ScTeI7 (P-1) / r²SCAN+rVV10 / V/N 40 A^3/atom
tetragonal C2SrTi2 (I4/mmm, #139) / MACE-MPA-0 (machine-learned potential) / V/N 17 A^3/atom
triclinic C20H18F2N2O4 (P-1, #2) / PET-OMat-S+D3(BJ) (machine-learned potential) / V/N 9 A^3/atom
triclinic BaCoO7P2 (P-1, #2) / r²SCAN+U / V/N 13 A^3/atom [observed: volume = 12.73 Å³/atom (diffraction)]
GaRh2Se4 (Fd-3m) / r²SCAN / V/N 21 A^3/atom
trigonal GeSb6Ti10 (P-31m, #162) / r²SCAN / V/N 18 A^3/atom
Y2PtSn2 (C2/m) / r²SCAN / V/N 24 A^3/atom
hexagonal B30CoNb14 (P6/mmm, #191) / r²SCAN / V/N 9 A^3/atom
tetragonal CaInLa2N (P4/mmm, #123) / HSE06 / V/N 26 A^3/atom
monoclinic Ir2SnSr2 (C2/c, #15) / r²SCAN / V/N 25 A^3/atom
trigonal Cu18MnP18Sr17 (P3m1, #156) / r²SCAN / V/N 21 A^3/atom
rhombohedral Bi4S2Se (R-3m, #166) / rev-vdW-DF2 / V/N 29 A^3/atom